With r²SCAN+rVV10, we obtain for La2GaBi (space group Cmcm, orthorhombic) a ΔHf of -0.93 eV atom⁻¹.

Calculations on Sr2Ag3In (space group Cm, monoclinic) with r²SCAN yield a ΔHf of -0.34 eV atom⁻¹.

Calculations on Sc3Au4Sn4 (space group Immm, orthorhombic) with r²SCAN yield a ΔHf of -0.49 eV atom⁻¹.

Calculations on LaNiRuSi2 (space group P4/nmm) with r²SCAN-L (remark: doubtful: it includes the strain energy of another functional's geometry) yield a ΔHf of -0.78 eV atom⁻¹.

With r²SCAN, we obtain for orthorhombic perovskite CaIrO3 a ΔHf of -1.87 eV atom⁻¹.

With r²SCAN, we obtain for Y5Ge3 (space group P63/mcm, hexagonal) a ΔHf of -0.93 eV atom⁻¹. Experiment gives it a formation enthalpy of -719 kJ/mol, or -0.931 eV per atom (at 298 K).

Calculations on Y2Cu3Al (space group Cm) with optPBE-vdW (remark: doubtful: it includes the strain energy of another functional's geometry) yield a ΔHf of -0.36 eV atom⁻¹.

With r²SCAN+rVV10, we obtain for Na(H2)(SH) (space group Pmc21) a ΔHf of -0.45 eV atom⁻¹.

With r²SCAN, we obtain for lakargiite (CaZrO3) a ΔHf of -3.60 eV atom⁻¹. In experiments on it, the formation enthalpy is -1766.9 kJ/mol (perovskite, 298.15 K).

Calculations on ordered Hf2.5Ti0.5Rh2 (space group P4/mmm, tetragonal) with r²SCAN yield a ΔHf of -0.73 eV atom⁻¹.

With r²SCAN, we obtain for CoS (space group F-43m, cubic) (nonmagnetic calculation) a ΔHf of -0.28 eV atom⁻¹. In the lab, CoS (P63/mmc) shows a formation enthalpy of -0.438 eV/atom (298 K).

With r²SCAN+rVV10, we obtain for Rb7AuO2I2 (space group Imm2) a ΔHf of -1.10 eV atom⁻¹.

With r²SCAN+rVV10, we obtain for K5Cl4F (space group I4/mmm, tetragonal) a ΔHf of -2.38 eV atom⁻¹.

With r²SCAN+rVV10, we obtain for Rh(NH3)3Cl3 (space group P21/m, monoclinic) a ΔHf of -0.67 eV atom⁻¹.

Calculations on ZnMnGeO4 (space group Pnma) with HSE06 yield a ΔHf of -1.75 eV atom⁻¹.

Calculations on Nb4Co3PtGe4 (space group Pm) with PBEsol yield a ΔHf of -0.56 eV atom⁻¹.

Calculations on HfSc3Ga4Sb4 (space group I4mm, tetragonal) with PBEsol yield a ΔHf of -0.52 eV atom⁻¹.

Calculations on TlSO3Cl (space group R-3m) with r²SCAN yield a ΔHf of -1.21 eV atom⁻¹.

Calculations on ordered YClI1.5Br0.5 (space group P1, triclinic) with r²SCAN+rVV10 (remark: doubtful: it includes the strain energy of another functional's geometry) yield a ΔHf of -2.23 eV atom⁻¹.

Calculations on AgF2 (space group Fmm2) with HSE06+D3 yield a ΔHf of -1.02 eV atom⁻¹. In the lab, AgF2 (Pbca) shows a formation enthalpy of -86 kcal/mol, or -1.24 eV/atom (298 K).

Calculations on Zr2AgGa2 (space group C2/m) with r²SCAN yield a ΔHf of -0.48 eV atom⁻¹.

With r²SCAN, we obtain for Ta8Ni (space group I4/mmm, tetragonal) a ΔHf of -0.02 eV atom⁻¹.

Calculations on Sc5Mg4Al (space group P4/mmm, tetragonal) with r²SCAN yield a ΔHf of -0.13 eV atom⁻¹.

With r²SCAN, we obtain for MgCoSn4 (space group I4/mcm, tetragonal) a ΔHf of 0.06 eV atom⁻¹.